Calculated properties

According to r2SCAN + spin-orbit coupling, alpha-molybdenum(II) chloride has a valence spin splitting of 0.00 meV, a valence spin splitting coefficient α of 0.00 eV Å, a conduction spin splitting of 0.00 meV and a conduction spin splitting coefficient α of 0.00 eV Å. At the r²SCAN level, the (010) surface of Zr2IrP [P21/m] (5.7 Å film) shows a surface energy of 1.97 J/m². According to r²SCAN, Ca2Rh3ZnGa4 [P-4m2] has a quadrupole coupling size (Zn) of 10.7 MHz and a highest NQR line (Zn) of 3.21 MHz. At the r2SCAN+rVV10 level, hexagonal Sr3Ca2Sb3 [P63/mcm, no. 193] shows an energy of formation of -1.20 eV per atom. According to r2SCAN+rVV10, monoclinic La4GeAsI2 [P2/m, no. 10] has a quadrupole coupling size (As) of 23.3 MHz and a highest NQR line (As) of 11.7 MHz. According to r²SCAN, perovskite sodium zinc fluoride has a rms displacement at 298 K (Na, a) of 0.115 Å, a rms displacement at 298 K (Na, b) of 0.143 Å, a rms displacement at 298 K (Na, c) of 0.123 Å, a rms displacement at 298 K (Zn, a) of 0.083 Å, a rms displacement at 298 K (Zn, b) of 0.085 Å and a rms displacement at 298 K (Zn, c) of 0.087 Å. According to r²SCAN, Ca2V2O7 [P-1] has a volume of 13.1 Å³ per atom. When Ni2FeO2(BO3) (Pbam) is measured, the volume is 9.38 Å³/atom (diffraction). According to r2SCAN+U, bonaccordite (Ni2FeO2(BO3)) has a volume of 9.4 Å³ per atom. According to GW (G₀W₀@r2SCAN), tetragonal ordered Mg0.5Cd0.5S [P-4m2, no. 115] has a calculated band gap of 3.52 eV. At the r²SCAN level, thoreaulite (SnTa2O6) shows an energy of formation of -2.74 eV per atom. At the r2SCAN+rVV10 level, trigonal MnSc2HfSe6 [P31c, no. 159] shows a volume of 23.6 Å³ per atom. According to HSE06, orthorhombic CaPtPb2O6 [Cmmm, no. 65] (pressurized to 5 GPa) has a lowest optical phonon at the zone centre (negative if imaginary) of 77.97 cm⁻¹.